According to r2SCAN meta-GGA, L21 InAu2Tb has an atomic volume of 21.0 Å3/atom. Measurements on it find a volume of 20.65 Å³/atom (diffraction).
According to r2SCAN with spin–orbit coupling, free holes in hexagonal rubidium antimonide (remark: The undoped crystal's own electrons and holes change the coefficient by 10 μV/K or more up to 10¹⁹ per cm³ at 600 K and up to 10²⁰ at 900 K, and the second set's often at heavier doping and lower temperature too. Those values, of which some even have their sign reversed, hang on the gap, and on giving electrons and holes the same relaxation time. r2SCAN usually makes a gap too narrow. HSE06 gives these bands a gap of 0.59 eV) has a (S²σ/τ)_max at T = 300 K of 17 ×10¹⁰ W/(m K² s), a (S²σ/τ)_max at T = 600 K of 16 ×10¹⁰ W/(m K² s) and a (S²σ/τ)_max at T = 900 K of 13 ×10¹⁰ W/(m K² s).
At the DFT (PBEsol) level, Zn3Mg3S2Te3Se (Cm) (+2% uniaxial strain along [010], other dimensions held) shows a lowest Γ-point phonon frequency excluding acoustic modes (imaginary reported as negative) of 36.86 cm-1, a ⟨ε_∞⟩ of 6.419 and a long-wavelength index of refraction (isotropic average) of 2.534.
According to r2SCAN meta-GGA, GaAc (Cmcm) has an Im ε_inter at ħω = 0.5 eV of 43, an Im ε_inter at ħω = 0.75 eV of 45, an Im ε_inter at ħω = 1 eV of 34, an Im ε_inter at ħω = 1.25 eV of 23, an Im ε_inter at ħω = 1.5 eV of 19 and an Im ε_inter at ħω = 2 eV of 21.